DFT results

r2SCAN run on GaY₃S₂ [Immm] (remark: metallic, and in good metals electrons carry most of the heat) finished: Pugh's ratio B/G = 1.52, speed of sound (longitudinal) = 5.57 km/s, shear-wave speed cs = 3.30 km/s, average acoustic velocity = 3.66 km/s, Debye temperature θD = 384 K, minimum lattice contribution to the thermal conductivity = 0.84 W/m-K
r2SCAN run on Pb₂GaTlKCs [Pmm2], 1/1 superlattice finished: average distance from Tl to its 4 nearest neighbors = 3.077 Å
r2SCAN run on GaRhCa₂ [P2₁/m] finished: wavelength at the reflectance minimum = 580 nm, reflectance at the dip minimum = 49 %
PET-OMat-S (machine-learned potential) run on IrFeV₃Ta₃ [R3] finished: B0 = 218 GPa
r2SCAN run on AuRuLa₂N [P4/mmm] finished: mean atomic volume = 21.4 A^3/atom
r2SCAN+rVV10 shifted to the HSE06 gap run on hydrogen trititanate (Ti₃O₅(OH)₂) [C2/m] finished: refractive index along the b axis at 589 nm = 2.03, index of refraction at 589 nm along a principal axis tilted 25° from a = 2.05, principal refractive index at 589 nm (axis inclined 33° to c) = 2.15
r2SCAN+rVV10 run on ScY₃K₄Te₈ [R3̄m] finished: NN Sc–Te separation = 2.99 Å, NN Y–Te separation = 3.08 Å, NN K–Te separation = 3.45 Å
optB88-vdW run on NbAuAl2 [P4/mmm], -2% biaxial strain in the (100) plane finished: near-Fermi-level density of states (DOS, window half-width ≈ 0.2 eV) = 0.378 states/eV per atom, ⟨vF⟩ = 4.546 10⁵ m/s, ΔE vs. the undeformed cell = 9.079 meV atom⁻¹, average in-plane stress (tensile positive) = -4.383 GPa
r2SCAN+rVV10 shifted to the HSE06 gap run on HgTm₂Se₄ [Fd3̄m] finished: α_dir(589 nm) = 3.1 per μm, ideal solar conversion efficiency of a 0.5 micron thick PV cell without phonon-assisted absorption = 18.5 %
SOGGA11 run on RuCoMo₂W [Fmm2] finished: near-Fermi-level density of states (DOS, window half-width ≈ 0.4 eV) = 1.054 states/eV per atom
HSE06 run on ZrAg₂F₇ [C2/c] finished: calculated minimum direct energy gap = 0.91 eV
r2SCAN+rVV10 shifted to the HSE06 gap run on C3H10Cl5Hg2N [P-1] finished: index of refraction at 589 nm along a principal axis tilted 10° from a = 1.73, principal refractive index at 589 nm (axis inclined 29° to c) = 1.77, index of refraction at 589 nm along a principal axis tilted 14° from b = 1.87
HSE06 run on NiBiO₂F [Cc] finished: calculated bandgap energy = 3.51 eV
r2SCAN run on Rb₃Cs₂F₅ [C2/m] finished: NN Rb–F separation = 2.62 Å, NN Cs–F separation = 3.00 Å
r2SCAN run on CuSe [F-43m] finished: mean atomic volume = 20.1 A^3/atom [observed: CuSe (P63/mmc): volume 19.31 Å³/atom (diffraction)]
r2SCAN+rVV10 run on SrMg(111) deposited on InGa₃N₄(010) [wurtzite (11-20)] finished: shortest distance across the interface = 2.01 Å, interface dipole = -1.33 eV